First-principles data

At the r2SCAN+rVV10 level, pyrite-type zinc diselenide in Pa-3 shows a net moment of 0.00 μB/atom.
At the r2SCAN level, a (111)-oriented surface of GaPtPdSc in F-43m (terminated by Sc over Pt) shows a work function of 2.66 eV.
According to PET-MAD-S 1.6 (machine-learned potential), CsNa4I5 in Immm has a lowest optical phonon at the zone centre (negative if imaginary) of -42.55 cm⁻¹.
At the r2SCAN+U+rVV10 level, FeCu2Br4 in I-42m shows an electron density of states mass of 12 m_e, an effective density of conduction states at 300 K of 1e+21 per cm³, a distance to the next conduction band of its spin of 0.11 eV, a distance to the conduction bottom of the other spin of 0.37 eV, a hole mass of 4.9 m_e and a hole density of states mass of 5.1 m_e.
According to r2SCAN+rVV10, P-4m2 InGaAs2(100) [zincblende (110)] on P42/mnm RuIn3(101) has a work of separation of 1.45 J/m², a shortest distance across of 2.50 Å and an interface dipole of 0.351 eV.
According to r2SCAN+U, Mn2SrBa4O9 in P321 has a nearest neighbours (Mn–O) of 1.88 Å, a nearest neighbours (Sr–O) of 2.44 Å and a nearest neighbours (Ba–O) of 2.72 Å.
At the HSE06 level, a (110)-oriented surface of SnBe2GeP4 in I-4 (terminated by P over BeSn, from the bulk band edges) shows a surface electron affinity of 3.94 eV.
According to HSE06, SnAuLa in P63mc has a calculated band gap of 0.00 eV.
According to r2SCAN, AlIn4La5 in P4/mmm has an electrons per atom (filled shells, La 5d) of 2.2, a band centre from the Fermi level (filled shells, La 5d) of -1.78 eV, an electrons per atom (filled shells, La 4f) of 0.1, a band centre from the Fermi level (filled shells, La 4f) of -1.00 eV, an electrons per atom (filled shells, In 5s) of 1.2 and a band centre from the Fermi level (filled shells, In 5s) of -5.35 eV.
According to HSE06, the (010) surface of Sc2Ge2Te5 in Cm (8.8 Å film) has a surface ionization energy of 5.24 eV.
In the lab, TiO2 (I41/amd) shows a thermal conductivity of 13.9 W/(m K) (film, 345 nm, in the basal plane, 295 K, beam-offset time-domain thermoreflectance). At the r2SCAN level, anatase (titanium(IV) oxide) (temperature: 300) shows a lattice thermal conductivity in its best direction at 300 K by the Boltzmann equation in r2SCAN of 11.95 W/(m K), a mean lattice thermal conductivity with one isotope of each element at 300 K by the Boltzmann equation in r2SCAN of 9.93 W/(m K), a share of the heat-carrying phonons' scattering that is by four-phonon collisions at 300 K by the Boltzmann equation in r2SCAN of 12.0 %, a free path beyond which half of the heat is carried at 300 K by the Boltzmann equation in r2SCAN of 22.8 nm, a lattice thermal conductivity along a at 300 K by the Boltzmann equation in r2SCAN of 11.95 W/(m K) and a lattice thermal conductivity along b at 300 K by the Boltzmann equation in r2SCAN of 11.95 W/(m K).
At the r2SCAN level, Sn2Tl2Si2O7 in P-3m1 shows a calculated least direct gap with spin-orbit coupling of 3.10 eV.
According to r2SCAN, silver(III) fluoride in Im-3 has a mean electron mass of 0.93 m_e.
At the HSE06 level, Sc4ZnAs4S in R3m shows a calculated smallest direct gap of 2.038 eV.
At the HSE06 level, W2RuSe4 in P-1 shows a calculated least direct gap of 1.10 eV, a calculated band gap with spin-orbit coupling of 1.02 eV and a calculated least direct gap with spin-orbit coupling of 1.02 eV.
According to r2SCAN+rVV10, AcLa2Rb3Te6 in C2/m has an energy above hull of 2 meV/atom, a cohesive energy of 4.23 eV/atom, a density of 5.12 g/cm³ and a formation energy with spin-orbit coupling of -1.743 eV/atom.
According to r2SCAN+U, Sr2FeGaO5 in Cmc21 (at 300 K) has a lattice thermal conductivity within one 100 nm grain (a) of 3.1 W/(m K), a lattice thermal conductivity within one 100 nm grain (b) of 1.5 W/(m K) and a lattice thermal conductivity within one 100 nm grain (c) of 1.6 W/(m K).
According to r2SCAN, the (112) surface of Pd5ZnP in P4/mmm has a work function of 4.87 eV.
At the r2SCAN level, MoNb4Ba7O20 in P3m1 shows a hydrostatic bulk modulus of 93.3 GPa.
According to r2SCAN + spin-orbit coupling, Hf2Pt2AlSb in I-42d (remark: The undoped crystal's own electrons and holes change the coefficient by 10 μV/K or more up to 10¹⁸ per cm³ at 900 K, and the second set's often at heavier doping and lower temperature too. Those values hang on the gap, and on giving electrons and holes the same relaxation time. HSE06 gives these bands a gap of 1.24 eV) has a undoped conductivity over relaxation time (a, 600 K) of 0.00035 ×10¹⁸ per Ω m s, a undoped conductivity over relaxation time (a, 900 K) of 0.019 ×10¹⁸ per Ω m s, a undoped conductivity over relaxation time (c, 600 K) of 0.00030 ×10¹⁸ per Ω m s and a undoped conductivity over relaxation time (c, 900 K) of 0.015 ×10¹⁸ per Ω m s.
At the r2SCAN level, LaAgAu4Ga2 in R-3m shows an elastic constant (C11) of 151 GPa, an elastic constant (C12) of 87.9 GPa, an elastic constant (C13) of 77.7 GPa, an elastic constant (C33) of 100 GPa, an elastic constant (C44) of 29.4 GPa and an elastic constant (C14) of -19.3 GPa.
At the r2SCAN with HSE06 band edges level, a Tb_Hg center in Rh2HgSe4 in Fd-3m (remark: further charges may be stable; 4f levels left out) shows a transition level above valence band (+1/0) of 0.94 eV and a transition level below conduction band (+1/0) of 0.01 eV.
According to r2SCAN, HfFeSi2 in Immm has a states at the Fermi level per eV per atom of its element (Hf 5d) of 0.43, a states at the Fermi level per eV per atom of its element (Fe 3d) of 0.81 and a states at the Fermi level per eV per atom of its element (Si 3p) of 0.14.
According to HSE06, Pt2Nb3V3 in R32 (constrained to the Ta3Nb3Pt2 lattice) has a net moment of 0.49 μB/atom.
At the r2SCAN level, Os4Mg2Si5 in Ibam shows a spin polarisation of the current, negative for the minority spin of 0.00 %, a lowest plasma frequency of any direction of 0.38 eV, a highest plasma frequency of any direction of 0.63 eV, a resistivity times mean free path of 282.4 10⁻¹⁶ Ω m², a resistivity times mean free path, along the best axis of 216.5 10⁻¹⁶ Ω m² and a resistivity times mean free path, along the worst axis of 472.6 10⁻¹⁶ Ω m².
According to r2SCAN+rVV10, MgBr2 in P-3m1 (at 300 K) has a lattice thermal conductivity of 4.5 W/(m K), an isotopically pure lattice thermal conductivity of 4.5 W/(m K), a lattice thermal conductivity in 100 nm grains of 3.5 W/(m K), a lattice thermal diffusivity of 3.0 mm²/s, an isochoric heat capacity of 1.48 MJ/(m³ K) and a heat capacity weighted anharmonic linewidth percent of frequency of 4.2.
At the r2SCAN level, BaMn2As2 in I4/mmm shows a density of 5.64 g/cm³, an energy above competing phases of -183 meV/atom and a cohesive energy of 3.84 eV/atom.
At the HSE06 level, Ba5Sb3 in P63/mcm shows a calculated least direct gap of 0.55 eV.
At the r2SCAN level, Ga2RuHf in P21/m shows a quadrupole coupling size (Ru) of 64.5 MHz, a highest NQR line (Ru) of 19.2 MHz, a field gradient Vzz (Ga) of 5.41 ×10²¹ V/m², a field gradient's asymmetry (Ga) of 0.76, a quadrupole coupling size (Ga) of 22.4 MHz and a highest NQR line (Ga) of 12.2 MHz.
At the r2SCAN level, InWBa3P4 in C2/c shows a density of 5.19 g/cm³, an energy above competing phases of 71 meV/atom, a cohesive energy of 4.26 eV/atom and a states at Fermi level of 0.15 per eV per atom.
At the r2SCAN level, Al2AuPtLa in P4/nmm shows a bulk modulus of 114 GPa.
At the r2SCAN level, HfCuKF7 in Cmcm shows an energy above hull of 3 meV/atom, a cohesive energy of 4.98 eV/atom, a density of 5.19 g/cm³ and a formation energy with spin-orbit coupling of -3.248 eV/atom.